Simulation summary

Q: What does r2SCAN+D4 give for CsCl-type cesium bromide?
A: The average volume per atom is 40 Å³/atom.

Q: What does r2SCAN give for AgAuPt8 in P2/m?
A: The average volume per atom is 16 Å³/atom.

Task: estimate the r2SCAN result for CuFe3Sc2 in P6_3/mmc.
Answer: average volume per atom 15 Å³/atom

Task: estimate the r2SCAN+U+rVV10 result for Ca2TiWO6 in P21/c.
Answer: average volume per atom 12 Å³/atom

Q: What does r2SCAN give for S5Se3Sn3W in Cm?
A: The average volume per atom is 25 Å³/atom.

Task: estimate the r2SCAN+rVV10 result for Tl2TbHoSe4 in P2/m.
Answer: average volume per atom 28 Å³/atom

Task: estimate the r2SCAN result for HfS17Th8 in C2/m.
Answer: average volume per atom 24 Å³/atom

Q: What does r2SCAN+rVV10 give for AuRh7 in Fm-3m?
A: The average volume per atom is 14 Å³/atom.

Q: What does r2SCAN give for CoPdZr4 in I422?
A: The average volume per atom is 19 Å³/atom.

Experiment gives Sn (I41/amd) a volume of 27.05 Å³/atom (diffraction).
Q: What does r2SCAN give for simple cubic tin?
A: The average volume per atom is 29 Å³/atom.

Task: estimate the PBEsol result for NbGa in Cmcm (-0.5% biaxial strain in the (010) plane).
Answer: average volume per atom 16 Å³/atom

Q: What does MACE-MPA-0 (machine-learned potential) give for CoNiAg4 in P4/mmm?
A: The average volume per atom is 16 Å³/atom.